Within PBEsol+DMFT, Mo2Mn in I4/mmm (remark: not the ground state) is found to have a linear specific heat coefficient γ of 37.26 mJ/(mol K²).
scandium cobalt carbide (ScCoC2) in Amm2 was studied in PBEsol+DMFT, where its linear specific heat coefficient γ equals 4.812 mJ/(mol K²).
Within PBEsol+DMFT, intermetallic Ta2Hf2Ru in I4/mmm is found to have a linear specific heat coefficient γ of 12.900 mJ/(mol K²).
an intermetallic TiAu3Zn2(110) slab in P4/mmm (6.5 Å film) was studied in PBEsol+DMFT, where its linear specific heat coefficient γ equals 14.520 mJ/(mol K²).
NbO in P4/nmm (on the lattice of VO) was studied in PBEsol+DMFT, where its linear specific heat coefficient γ equals 1.704 mJ/(mol K²). As measured, unstrained NbO (ordered defect NaCl, Pm-3m) has a Sommerfeld coefficient of 2.48 mJ/(mol K²).
TiTaMg2 in P4/mmm was studied in PBEsol+DMFT, where its linear specific heat coefficient γ equals 17.708 mJ/(mol K²).
Within PBEsol+DMFT, iron sulfide (FeS) in P6_3/mmc is found to have a linear specific heat coefficient γ of 7.964 mJ/(mol K²). As measured, FeS (P4/nmm) has a Sommerfeld coefficient of 3.8 mJ/(mol K²) (from 0.4 to 15 K, from the heat capacity, on crystals).
Co2NiAl in P4/mmm (at 3 GPa) was studied in PBEsol+DMFT, where its linear specific heat coefficient γ equals 50.04 mJ/(mol K²).
rhodium antimonide (RhSb) in P6_3/mmc was studied in PBEsol+DMFT, where its linear specific heat coefficient γ equals 2.316 mJ/(mol K²).
Ti5Co4Ag in P4/mmm (+1% uniaxial strain along [110]) was studied in PBEsol+DMFT, where its linear specific heat coefficient γ equals 49.88 mJ/(mol K²).
Within PBEsol+DMFT, intermetallic TiPd2 in I4/mmm (+1% uniaxial strain along [100]) is found to have a linear specific heat coefficient γ of 5.226 mJ/(mol K²).
Within PBEsol+DMFT, Zr3NiLiCuAl3 in P-62c (at 12 GPa) is found to have a linear specific heat coefficient γ of 11.628 mJ/(mol K²).
fcc Pd (-0.75% biaxial strain in the (111) plane) was studied in PBEsol+DMFT, where its linear specific heat coefficient γ equals 6.642 mJ/(mol K²). Measurements on unstrained Pd (Fm-3m) find a Sommerfeld coefficient of 9.9 mJ/(mol K²) (low-temperature heat capacity).
Within PBEsol+DMFT, intermetallic TiW3 in Immm is found to have a linear specific heat coefficient γ of 7.912 mJ/(mol K²).
Within PBEsol+DMFT, vanadium sulfide (V5S4) in I4/m is found to have a linear specific heat coefficient γ of 17.361 mJ/(mol K²).
Within PBEsol+DMFT, intermetallic Ta2WRu in Fm-3m is found to have a linear specific heat coefficient γ of 2.880 mJ/(mol K²).